{"compound": "ordered Ta0.75Nb0.25", "space_group": "Fm-3m, No. 225", "method": "PET-OMAD-S (machine-learned potential)", "mean linear thermal expansion coefficient at 300 K [10⁻⁶/K]": 8.048, "mean Grüneisen parameter at 300 K": 1.784, "heat capacity at constant pressure at 300 K [J/(mol K)]": 24.56, "entropy at 298.15 K [J/(mol K)]": 42.02}
{"compound": "rhenium (Re)", "space_group": "Fm-3m, No. 225", "observed": "Re (P63/mmc): Grüneisen parameter = 2.44, heat capacity = 25.5 J/(mol K) (298.15 K, evaluated compilation), standard entropy = 37 J/(mol K) (298 K); Re (hcp, P63/mmc): linear thermal expansion coefficient = 6.6 10⁻⁶/K (293 to 373 K)", "method": "GGA-PBEsol", "mean linear thermal expansion coefficient at 300 K [10⁻⁶/K]": 6.381, "mean Grüneisen parameter at 300 K": 2.663, "heat capacity at constant pressure at 300 K [J/(mol K)]": 25.12, "entropy at 298.15 K [J/(mol K)]": 38.77}
{"compound": "B3 zinc oxide (ZnO)", "observed": "ZnO (P63mc): Grüneisen parameter = 0.81; ZnO (wurtzite, P63mc): heat capacity = 40.2 J/(mol K) (298 K), standard entropy = 43.9 J/(mol K); ZnO (zincite, P63mc): linear thermal expansion coefficient = 4 10⁻⁶/K", "method": "PET-OMAD-S (machine-learned potential)", "mean linear thermal expansion coefficient at 300 K [10⁻⁶/K]": 3.515, "mean Grüneisen parameter at 300 K": 0.531, "heat capacity at constant pressure at 300 K [J/(mol K)]": 40.44, "entropy at 298.15 K [J/(mol K)]": 45.60}
{"compound": "B1 lead telluride (PbTe)", "observed": "linear thermal expansion coefficient = 19.8 10⁻⁶/K (300 K), Grüneisen parameter = 2.03 (rocksalt, X-ray diffraction), heat capacity = 50.6 J/(mol K) (single crystal), standard entropy = 26.26 cal/(mol K) (altaite, 298 K)", "method": "GGA-PBEsol", "mean linear thermal expansion coefficient at 300 K [10⁻⁶/K]": 18.55, "mean Grüneisen parameter at 300 K": 2.065, "heat capacity at constant pressure at 300 K [J/(mol K)]": 51.08, "entropy at 298.15 K [J/(mol K)]": 109.14}
{"compound": "Nb-V compound NbV3", "space_group": "Fm-3m, No. 225", "method": "GGA-PBEsol", "mean linear thermal expansion coefficient at 300 K [10⁻⁶/K]": 8.306, "mean Grüneisen parameter at 300 K": 1.637, "heat capacity at constant pressure at 300 K [J/(mol K)]": 99.24, "entropy at 298.15 K [J/(mol K)]": 126.96}
{"compound": "diamond cubic silicon (Si)", "space_group": "Fd-3m, No. 227", "observed": "linear thermal expansion coefficient = 2.6 10⁻⁶/K (300 K), Grüneisen parameter = 0.44 (298 K, heat capacity taken from Debye model, expansion and bulk modulus), heat capacity = 19 J/(mol K) (293 K), standard entropy = 18.9 J/(mol K) (diamond)", "method": "GGA-PBEsol", "mean linear thermal expansion coefficient at 300 K [10⁻⁶/K]": 2.276, "mean Grüneisen parameter at 300 K": 0.388, "heat capacity at constant pressure at 300 K [J/(mol K)]": 19.97, "entropy at 298.15 K [J/(mol K)]": 19.64}
{"compound": "CaMgGe", "space_group": "F-43m", "method": "PET-OMAD-S (machine-learned potential)", "mean linear thermal expansion coefficient at 300 K [10⁻⁶/K]": 15.02, "mean Grüneisen parameter at 300 K": 1.269, "heat capacity at constant pressure at 300 K [J/(mol K)]": 71.76, "entropy at 298.15 K [J/(mol K)]": 98.31}
{"compound": "rubidium superoxide (RbO2)", "space_group": "I4/mmm, No. 139", "method": "GGA-PBEsol", "remark": "doubtful", "mean linear thermal expansion coefficient at 300 K [10⁻⁶/K]": 54.36, "thermal expansion coefficient across the c axis at 300 K [10⁻⁶/K]": 65.16, "thermal expansion coefficient along the c axis at 300 K [10⁻⁶/K]": 32.76, "mean Grüneisen parameter at 300 K": 2.069, "heat capacity at constant pressure at 300 K [J/(mol K)]": 75.63, "entropy at 298.15 K [J/(mol K)]": 110.55}
{"compound": "Al-Cu compound Al3Cu", "space_group": "Pm-3m, No. 221", "method": "GGA-PBEsol", "mean linear thermal expansion coefficient at 300 K [10⁻⁶/K]": 21.09, "mean Grüneisen parameter at 300 K": 2.432, "heat capacity at constant pressure at 300 K [J/(mol K)]": 96.92, "entropy at 298.15 K [J/(mol K)]": 124.88}
{"compound": "fcc gold (Au)", "observed": "linear thermal expansion coefficient = 14.5 10⁻⁶/K (298 to 523 K), Grüneisen parameter = 3.03 (293 K, from expansion), heat capacity = 25.6 J/(mol K) (300 K), standard entropy = 47.32 J/(mol K) (298 K)", "method": "GGA-PBEsol", "mean linear thermal expansion coefficient at 300 K [10⁻⁶/K]": 14.63, "mean Grüneisen parameter at 300 K": 3.174, "heat capacity at constant pressure at 300 K [J/(mol K)]": 25.73, "entropy at 298.15 K [J/(mol K)]": 48.04}
{"compound": "Cu-Rh compound Cu3Rh", "space_group": "Pm-3m, No. 221", "method": "GGA-PBEsol", "mean linear thermal expansion coefficient at 300 K [10⁻⁶/K]": 11.77, "mean Grüneisen parameter at 300 K": 2.062, "heat capacity at constant pressure at 300 K [J/(mol K)]": 97.96, "entropy at 298.15 K [J/(mol K)]": 128.48}
{"compound": "Ni-Pt-Al compound NiPt3Al4", "space_group": "Im-3m, No. 229", "method": "GGA-PBEsol", "mean linear thermal expansion coefficient at 300 K [10⁻⁶/K]": 15.02, "mean Grüneisen parameter at 300 K": 3.110, "heat capacity at constant pressure at 300 K [J/(mol K)]": 194.16, "entropy at 298.15 K [J/(mol K)]": 285.60}
{"compound": "L12 Au3Pt", "method": "GGA-PBEsol", "mean linear thermal expansion coefficient at 300 K [10⁻⁶/K]": 12.15, "mean Grüneisen parameter at 300 K": 2.912, "heat capacity at constant pressure at 300 K [J/(mol K)]": 102.04, "entropy at 298.15 K [J/(mol K)]": 181.24}
{"compound": "fcc silver (Ag)", "observed": "linear thermal expansion coefficient = 18.9 10⁻⁶/K (293 K), Grüneisen parameter = 2.47 (thermodynamic identity), heat capacity = 25.351 J/(mol K) (fcc, 298 K), standard entropy = 42.55 J/(mol K) (native silver, 298 K)", "method": "GGA-PBEsol", "mean linear thermal expansion coefficient at 300 K [10⁻⁶/K]": 16.80, "mean Grüneisen parameter at 300 K": 2.447, "heat capacity at constant pressure at 300 K [J/(mol K)]": 25.33, "entropy at 298.15 K [J/(mol K)]": 41.27}
{"compound": "CsCl-type LaTl", "space_group": "Pm-3m", "method": "DFT-LDA", "mean linear thermal expansion coefficient at 300 K [10⁻⁶/K]": 12.15, "mean Grüneisen parameter at 300 K": 1.524, "heat capacity at constant pressure at 300 K [J/(mol K)]": 51.28, "entropy at 298.15 K [J/(mol K)]": 110.32}
{"compound": "copper aluminum indium oxide Cu3Al2InO6", "space_group": "C2/m, No. 12", "method": "PET-OMAD-S (machine-learned potential)", "mean linear thermal expansion coefficient at 300 K [10⁻⁶/K]": 6.522, "mean Grüneisen parameter at 300 K": 1.066, "heat capacity at constant pressure at 300 K [J/(mol K)]": 226.3, "entropy at 298.15 K [J/(mol K)]": 233.8}